ordered Hf0.5Zr0.5Cr2 in No. 22; DFT-r2SCAN; volume: 16.2 Å³ per atom
Nb6Mo in No. 12; DFT-PBEsol (remark: without LO-TO splitting); top optical phonon: 224 cm⁻¹
Sc4In3Sn in No. 25; DFT-r2SCAN; field gradient Vzz (Sn): -8.12 ×10²¹ V/m²; field gradient's asymmetry (Sn): 0.23
Ca2ZnAl3 in Cm; DFT-r2SCAN; interband ε2 (3 eV): 16; interband ε2 (5 eV): 4.2
Hf4TaN4 in No. 87; DFT-r2SCAN; interband ε2 (3 eV): 12; interband ε2 (5 eV): 5.7
CaPdF6 in R-3m; DFT-r2SCAN; energy of formation: -2.48 eV per atom
HfWCN in No. 156; DFT-HSE06; density of states within about 0.2 eV of the Fermi level: 0.209 states/eV per atom
LaYAg2Pb2 in P3m1; DFT-HSE06; theoretical band gap with spin-orbit coupling: 0.00 eV
Cs2CdGe3S8 in No. 19; HSE06+D3; energy of formation: -0.83 eV per atom
AgCuSe in No. 12; DFT-r2SCAN; field gradient Vzz (Ag): 5.12 ×10²¹ V/m²; field gradient's asymmetry (Ag): 0.70; field gradient Vzz (Cu): -5.01 ×10²¹ V/m²; field gradient's asymmetry (Cu): 0.34; quadrupole coupling size (Cu): 26.7 MHz; highest NQR line (Cu): 13.6 MHz
MgGeN2 in No. 8; r²SCAN shifted to the HSE06 gap; onset of direct absorption at 1 per μm: 3.40 eV; theoretical onset above band gap: 0.64 eV; onset of direct absorption at 10 per μm: 4.42 eV; direct absorption at 589 nm: 0.00 per μm; efficiency of an ideal solar cell 0.5 μm thick by direct absorption: 3.7 %
SrC2-I; DFT-PBEsol; lowest optical phonon at the zone centre (negative if imaginary): 198.7 cm⁻¹
Mg4RhIrSi2 in P-6m2; DFT-r2SCAN; unscreened plasma energy of free electrons: 5.18 eV; least unscreened plasma energy over polarisations: 0.92 eV; lowest plasmon: 16.99 eV; sunlight absorbed by an opaque piece: 46 %; width of hyperbolic range: 0.41 eV
ScPt7Ge2 in No. 139; DFT-r2SCAN; plasma frequency: 3.98 eV; rms Fermi velocity: 6.11 ×10⁵ m/s; resistivity times mean free path: 20.9 ×10⁻¹⁶ Ω m²; lowest plasma frequency: 3.31 eV; highest plasma frequency: 4.28 eV; resistivity times mean free path along best axis: 18.2 ×10⁻¹⁶ Ω m²
rock-salt RbBr; rVV10; longitudinal speed of sound: 2.76 km/s; transverse speed of sound: 1.47 km/s; Debye temperature: 131 K [experiment: longitudinal speed of sound 2.59 km/s (at 298 K), transverse speed of sound 1.403 km/s (isotropic speed), Debye temperature 131 K (calorimetric, low-temperature limit)]
CrFe3As3 in No. 12; r²SCAN+rVV10; energy of formation: -0.11 eV per atom
Hf5ZrAuSn in Pmm2; DFT (LDA); density of states within about 0.4 eV of the Fermi level: 0.849 states/eV per atom
Cs2HgSiSe4 in No. 121; DFT-HSE06; volume: 33.2 Å³ per atom
Rb2PtH4 in No. 139; DFT (LDA); energy of formation: -0.49 eV per atom
Lu3HfN4 in No. 221; r²SCAN, from the Fermi surface; mean plasma frequency: 4.99 eV
Hf3Zr4GeO16 in P-4; r²SCAN with the gap of HSE06, with independent particles; highest principal long-wave refractive index: 2.13; energy of the single oscillator that stands for its dispersion: 10.3 eV
Ni3Pt8Cu in No. 164; DFT-r2SCAN (remark: the magnetic order is undecided); net moment: 0.15 μB per atom
Rb2BaCdBi2 in Pmc21; r²SCAN+rVV10; field gradient Vzz (Ba): 4.37 ×10²¹ V/m²; field gradient's asymmetry (Ba): 0.16; quadrupole coupling size (Ba): 24.9 MHz; highest NQR line (Ba): 12.5 MHz; field gradient Vzz (Cd): -3.88 ×10²¹ V/m²; field gradient's asymmetry (Cd): 0.78
triclinic perovskite BiNiO3, 600 K; r²SCAN+U; frequency below which heat is carried (50%): 42 cm-1; frequency below which heat is carried (90%): 198 cm-1
TiMnGa4 in No. 123; DFT-r2SCAN; nearest neighbours (Mn–Ga): 2.54 Å; nearest neighbours (Ti–Ga): 2.61 Å
La2IrPt3Ga4 in P-4m2, neutral H interstitial, 30-atom cell; DFT-r2SCAN; density of states within about 0.4 eV of the Fermi level: 0.513 states/eV per atom
SrInSn4 in No. 216; DFT-r2SCAN; absorption of a small sphere in water (400 to 700 nm): 10 μm²/μm³; absorption of a small sphere in water (700 to 1350 nm): 2.1 μm²/μm³
F-43m InP(110) on I-42d ZnSnAs2(110); DFT-HSE06 (remark: not checked against measurements); valence offset (film less substrate): -0.50 eV; conduction offset (film less substrate): 0.23 eV
MgCa3O4 in No. 215; DFT-r2SCAN (remark: without LO-TO splitting); top optical phonon: 477 cm⁻¹
Zn3(PO4)2 in No. 14; DFT-r2SCAN; volume: 11.2 Å³ per atom [experiment: Zn3(PO4)2 (C2/c): volume 12.80 Å³/atom (diffraction)]
C4H8Li2O8 in P-1; r²SCAN+rVV10; gap slope with pressure: -42.3 meV/GPa; theoretical gap slope with log volume: 1.32 eV; theoretical least direct gap slope with log volume: 1.91 eV; hydrostatic bulk modulus: 31.3 GPa
Sn6Se11S in No. 8; r²SCAN+D3(BJ); density: 5.727 g/cm³; mean distance to the nearest neighbour: 2.691 Å; lattice constant a: 37.21 Å; lattice constant b: 3.815 Å; lattice constant c: 6.600 Å; β of the conventional cell: 93.41 °